DFT results

GaHgMg2Li4 (space group P-4m2) by r2SCAN meta-GGA -> real part ε_1 of the complex permittivity for 633 nm light -4.1, imaginary part of the dielectric function at 633 nm 2.9
Ca3PuO6 (space group R-3) by r2SCAN meta-GGA -> conduction-band effective mass 44.00 mₑ
Fe5Hf4Sc (space group P4/mmm) by r2SCAN meta-GGA -> intensity reflection coefficient at 450 nm 50 %, intensity reflection coefficient at 550 nm 49 %, intensity reflection coefficient at 633 nm 52 %, intensity reflection coefficient at 650 nm 53 %
Mo2Hf (space group Fd-3m) by r2SCAN meta-GGA -> ΔH_f -0.17 eV atom⁻¹ [experiment: formation enthalpy = -19.2 kJ/mol (powder, high-temperature direct synthesis calorimetry)]
AlNb2TiB8 (space group P6/mmm) by r2SCAN meta-GGA (remark: metallic, and in good metals electrons carry most of the heat) -> bulk/shear modulus ratio 1.31, compressional wave velocity 9.69 km/s, transverse elastic wave velocity v_t 5.96 km/s, Debye velocity 6.58 km/s, Debye temp. 946 K, κ_min 2.8 W/mK
thiospinel CoNi2S4 (space group Fd-3m) by r2SCAN meta-GGA -> lightness (L*) 75, redness (a*) -2, colour coordinate b* 1, chroma in the CIE L*a*b* colour space 2
PbIn2S5 (space group P1), lattice parameters set to In2SnS5 values by TM -> calculated smallest valence-to-conduction band gap at the same k-point 1.125 eV
TlScSiS4 (space group P21/m) by r2SCAN meta-GGA -> density of states effective mass for electrons 3.1 mₑ, 300 K effective density of conduction-band states N_C 1.3e+20 cm^-3, energy offset of the second conduction band from the first 0.12 eV, m_h* 1.4 mₑ, m*_DOS,h 3.9 mₑ, 300 K effective density of valence-band states N_V 1.9e+20 cm^-3
AlTh3C3 (space group P4/mmm) by r2SCAN meta-GGA -> intensity reflection coefficient at 450 nm 41 %, intensity reflection coefficient at 550 nm 43 %, intensity reflection coefficient at 633 nm 45 %, intensity reflection coefficient at 650 nm 46 %
K40BiCu7O16Se8 (space group Imm2) by HSEsol -> calculated E_gap with SO coupling 1.51 eV, ρ 2.68 g/cm³, decomposition energy (negative if stable) 22 meV/atom
HoKP4O12 (space group C2/c) by r2SCAN meta-GGA -> elastic constant C46 8.3 GPa
cubic Mo3Ga(110) deposited on monoclinic MgWO4(010) by r²SCAN+rVV10 with HSE06 band edges (remark: this method failed a lab check: a barrier's change between two metals on one substrate) -> n-SBH 0.448 eV, p-SBH 4.37 eV